First-principles data

r2SCAN gives Ti2VMo [F-43m, cubic] a 3d-projected local density of states at the Fermi level per eV per titanium atom of 1.13, a 3d-projected local density of states at the Fermi level per eV per vanadium atom of 1.07 and a 4d-projected local density of states at the Fermi level per eV per molybdenum atom of 0.64.
r2SCAN+rVV10 gives AgHg2PaI6 [P-3m1] a magnitude of the I quadrupole coupling constant of 262 MHz and a frequency of the uppermost I NQR line of 71.9 MHz.
r2SCAN gives V3Sn [Cmcm, orthorhombic] a G of 62.3 GPa, a Young's modulus of 159 GPa, a Poisson's ratio ν of 0.27, a D_calc of 7.28 g/cm3, a B of 113 GPa and a universal elastic anisotropy index of 0.85.
MPB, on r2SCAN with the gap of HSE06 predicts that YAP (YAlO3) has a minimum wavelength for anomalous GVD in a waveguide of 507 nm.
r2SCAN predicts that K4UO5 [P-1, triclinic] has a volumetric swelling on lithium uptake of 3.7 %, an average Li insertion potential vs. Li metal of 0.65 V, an avg. E_bind per interstitial Li atom of 0.65 eV, a lithium uptake in atoms per formula unit of 1 and an energy above competing phases after full Li insertion of 29 meV atom⁻¹.
r2SCAN predicts that the Sn-vacancy pair (Sn_Ga–V_N) in hexagonal GaN has a (+1/+2) defect level above the top of the valence band of 1.83 eV and a (0/+1) defect level above the top of the valence band of 2.00 eV.
r2SCAN+rVV10 predicts that Cs2NaVSe4 [P21/m, monoclinic] has an electric field gradient V_zz at Na of 0.63 ×10²¹ V/m², an EFG asymmetry (Na) of 0.39, a magnitude of the Na quadrupole coupling constant of 1.57 MHz, a frequency of the uppermost Na NQR line of 0.807 MHz, an electric field gradient V_zz at V of -0.68 ×10²¹ V/m² and an EFG asymmetry (V) of 0.79.
r2SCAN + SOC gives LiCuCO3 [Ibca, orthorhombic] a spin splitting of the valence band of 0.00 meV, a valence-band spin-splitting coefficient α of 0.00 eV Å, a spin-orbit-induced spin splitting in the conduction band of 0.00 meV and a CB spin-splitting coefficient α of 0.00 eV Å.
HSE06 gives SnH5C2PO3 [Cc] a calculated bandgap energy of 5.08 eV.
r2SCAN gives the Rh3PtAl4(112) surface [P4/mmm, tetragonal] a work function φ of 4.97 eV.
r2SCAN predicts that vaterite-type GdBO3 [C2/c, monoclinic] has a G of 95.2 GPa, a Young's modulus of 241 GPa, a Poisson's ratio ν of 0.27, a D_calc of 6.34 g/cm3, a B of 169 GPa and a universal elastic anisotropy index of 0.17. Experiment gives GdBO3 (monoclinic pseudo-vaterite, C2/c) a bulk modulus of 170 GPa (nanostructure, 300 K, synchrotron powder XRD in diamond anvil cell).
r2SCAN + SOC predicts that La12Co6Bi [Im-3] has a μ_orb of La (spins ∥ b) of -0.002 μB, a La orbital magnetic moment (spin quantization axis along c) of -0.002 μB and a Co orbital magnetic moment (spin quantization axis along c) of 0.039 μB.
HISS gives the MoSi2(001) surface [Pnma, orthorhombic] (thickness t = 16.7 Å) a work function φ of 3.68 eV. Measurements on MoSi2 (I4/mmm) find a work function of 4.73 eV.
r2SCAN+rVV10 predicts that amorphous C54H26Si20 at 1.998 g/cm³ (remark: a learned potential made the glass; this method failed its lab check; its conductivities tend to be low) has an Allen-Feldman thermal conductivity at 600 K of 0.923 W m⁻¹ K⁻¹.
r2SCAN gives TiPd2CuAu [P21/m, monoclinic] a plasma frequency ω_p of 3.68 eV, a √⟨v_F²⟩ of 3.60 ×10⁵ m/s, a product of resistivity and mean free path of 14.1 ×10⁻¹⁶ Ω m², a lowest plasma frequency ω_p of 3.13 eV, a largest principal value of ω_p of 4.21 eV and a resistivity scaling figure of merit ρλ for the best axis of 9.89 ×10⁻¹⁶ Ω m².
r2SCAN predicts that Rb2O2H2SeCl4 [Cmc21, orthorhombic] (remark: signs depend on the cell's orientation) has a lattice contribution to the linear electro-optic coefficient r51 of 4.69 pm/V, a lattice contribution to the linear electro-optic coefficient r42 of 3.01 pm/V, a lattice contribution to the linear electro-optic coefficient r33 of -0.86 pm/V, a lattice contribution to the linear electro-optic coefficient r23 of -0.98 pm/V and a lattice contribution to the linear electro-optic coefficient r13 of -0.46 pm/V.
r2SCAN+rVV10 predicts that InTe [Fm-3m] has a 633 nm reflectivity contrast between light polarizations of 0 points, a mean interband contribution to Im ε between 800 and 2500 nm of 0.0, an average C_abs/V of a small sphere in water (λ = 700–1350 nm) of 16.3 μm² per μm³ and an average C_abs/V of a small sphere in water (λ = 400–700 nm) of 10.1 μm² per μm³.
r2SCAN+rVV10 gives Ga2S3 [Cm] a nearest-neighbour Ga–S distance of 2.18 Å.
r2SCAN gives NiAl2 [I4/mmm, tetragonal] a compression modulus of 124 GPa.
r2SCAN gives SrLa2PbO6 [R-3, rhombohedral] (at the lattice parameters of SrLa2SnO6) a static dielectric constant of 24.4.
r2SCAN shifted to the HSE06 gap gives Li4Dy3BiS8 [R-3m, rhombohedral] (remark: 4f levels left out) a direct optical absorption onset E_onset at 1 μm⁻¹ of 3.48 eV, a calculated onset–gap separation (E_onset − E_gap) of 0.68 eV, a direct optical absorption onset E_onset at 10 μm⁻¹ of 4.02 eV, an α_dir(589 nm) of 0.00 per μm and a photovoltaic efficiency limit of a 0.5 μm film from direct optical transitions of 1.1 %.
PET-OMAD-S (machine-learned potential) gives Rb2TiBr4I2 [C2/m] a volume per atom of 34.2 Å3/atom.
r2SCAN predicts that the pyrite CuTe2(210) surface (outermost layer half a plane of Cu, subsurface 2 Te) has an outward displacement of the outermost Cu atoms relative to the slab centre of -2.04 Å.
r2SCAN+rVV10 shifted to the HSE06 gap predicts that SrGa2Te2Se2 [Cccm, orthorhombic] has an index of refraction along a at a wavelength of 589 nm of 3.08, a n_b(589 nm) of 2.57 and a real part of the refractive index for E ∥ c at 589 nm of 3.02.